Task: estimate the PBEsol result for ZnSc₂GeN₄ (Pm).
Answer: E_f -0.9 eV per atom

Task: estimate the CHGNet 0.3.0 (machine-learned potential) result for hexagonal close-packed aluminum.
Answer: atomic volume 17 A^3/atom
As measured, Al (Fm-3m) has a volume of 16.41 Å³/atom (diffraction).

Task: estimate the PBEsol+D3(BJ) result for Sr₂Bi₂O₂S₃ (C2/m).
Answer: electron band mass 0.38 m0

Task: estimate the r²SCAN+rVV10 result for orthorhombic GdTiO₃.
Answer: atomic volume 12 A^3/atom

Task: estimate the r²SCAN result for Ca₃AgAl₃Si₂ (P6̄2m).
Answer: unscreened Drude ħω_p 2.29 eV, smallest principal Drude plasma energy ħω_p 2.13 eV, lowest plasmon energy ħω_pl 13.91 eV, solar absorptivity of the opaque material 45 %, fraction of daylight transmitted by a 10-nm-thick film 16 % and width of the hyperbolic region 0.00 eV

Task: estimate the r²SCAN result for SrMg₅Ni₂ (Immm).
Answer: average Sr Bader charge 1.32 e, average Mg Bader charge 1.15 e and average Ni Bader charge -3.53 e

Q: What does HSE06 give for ZnV₃O(PO₄)₃ (P2₁)?
A: The magnitude of the largest V magnetic moment within atomic spheres is 1.57 Bohr magnetons.

Task: estimate the r²SCAN result for Ca₂MgNi₄Al₃ (P4̄m2) (-0.8% uniaxial strain along [001]).
Answer: atomic volume 17 A^3/atom

Q: What does r²SCAN+rVV10 give for C₈H₁₀N₄Se₂ (C2/c)?
A: The hole effective mass mh* at 5° to the [101] axis is 0.82 m0, the b-axis hole mass mh,b is 2.0 m0 and the hole effective mass mh* at 9° to the [101̄] axis is 2.8 m0.

Q: What does HSE06 give for Ru vacancy in RuSbS (P21/c) (remark: further charges may be stable)?
A: The (0/1-) defect level above the top of the valence band is 0.76 eV, the (0/1-) defect level below the bottom of the conduction band is 0.78 eV, the (1-/2-) defect level above the top of the valence band is 0.92 eV, the (1-/2-) defect level below the bottom of the conduction band is 0.62 eV, the (2-/3-) defect level above the top of the valence band is 1.30 eV and the (2-/3-) defect level below the bottom of the conduction band is 0.24 eV.

Q: What does r²SCAN give for Mg₂Pt₄ZnSi₃ (P4̄m2)?
A: The DOS at EF with SOC is 0.33 per eV per atom and the spin-orbit-corrected cohesive energy E_coh is 4.60 eV per atom.

Q: What does r²SCAN+rVV10 give for Tl₂Pu₂HfSe₆ (C2/m)?
A: The electron effective mass along a direction 15° from [100] is 5.2 m0, the electron effective mass along the b axis is 5.5 m0 and the electron m* at 15° relative to the a–b plane normal is 20 m0.

Q: What does r²SCAN with HSE06 band edges give for Cl_{O} in orthorhombic perovskite YGaO₃ (site 8d at 0.2 0.55 0.7) (remark: further charges may be stable)?
A: The number of unpaired electrons (q = +1) is 0.00 and the number of unpaired electrons (q = 0) is 1.

Q: What does r²SCAN give for Sc₂PtSi₂ (C2/m)?
A: The modulus of hydrostatic compression is 126 GPa.

Q: What does r²SCAN shifted to the HSE06 gap give for Ca₂Pt₃O₈ (C2/m)?
A: The refractive index n (λ → ∞) is 2.24, the high-frequency dielectric constant ε∞ is 5.00, the index of refraction at 589 nm is 2.32, the Δn (long-wavelength limit) is 0.218, the optical birefringence at 589 nm is 0.243 and the Abbe number (νd) is 19.

Task: estimate the r²SCAN+rVV10 result for HoTe(100)/Ho₂O₂Se(011̄1).
Answer: minimum atom–atom distance between film and substrate 2.27 Å and interfacial dipole 0.24 eV

Q: What does r²SCAN+rVV10 give for Li₂PbSiTe₄ (I4̄2m)?
A: The atomic volume is 29 A^3/atom.

Q: What does r²SCAN give for HfPd₅Au₆ (Immm)?
A: The atomic volume is 16 A^3/atom.

Task: estimate the r²SCAN result for Sr₂Pt₄AgGa₃ (P4̄m2).
Answer: Im ε_inter at ħω = 3 eV 9.4 and Im ε_inter at ħω = 5 eV 4.5

Q: What does LDA give for Co₂NiPd₃ (P3m1) (on the lattice of Co2NiCu3)?
A: The net magnetic moment μ is 0.8 μ_B/atom.

Q: What does r²SCAN+rVV10 give for Ge2SiSe4 (P21/c)?
A: The hull distance is 36 meV/atom, the cohesive energy (E_coh) is 3.71 eV per atom and the mass per unit volume is 4.50 g/cm3.

Task: estimate the r²SCAN result for stannite Cu₂HgGeS₄ (I4̄2m).
Answer: pressure coefficient of the highest-frequency mode 7.5 cm-1/GPa, mode Grüneisen parameter of the highest-frequency phonon 1.53, minimum phonon Gruneisen parameter with a low-frequency cutoff of 50 cm-1 0.8 and bulk modulus B 77 GPa

Task: estimate the r²SCAN+rVV10 result for Y₅AgSe₈ (F4̄3m) (at 300 K).
Answer: frequency below which phonons contribute 50% of κL in 100 nm grains 34 cm-1 and frequency below which phonons contribute 90% of κL in 100 nm grains 110 cm-1

Task: estimate the r²SCAN result for W₃O₈ (Cmmm).
Answer: G 143 GPa and elastic modulus (E) 369 GPa